The measured first electron affinity of titanium (Ti) is 7.3 kJ/mol.

The first electron affinity of neon (Ne) is not positive, as its atom forms no stable anion.

What is the first electron affinity of cadmium (Cd)? It is zero or negative, since the atom doesn't bind an extra electron.

What is the first electron affinity of cobalt (Co)? It is 64 kJ/mol.

What is the first electron affinity of tin (Sn)? It is 107 kJ/mol.

The measured first electron affinity of iridium (Ir) is 151 kJ/mol.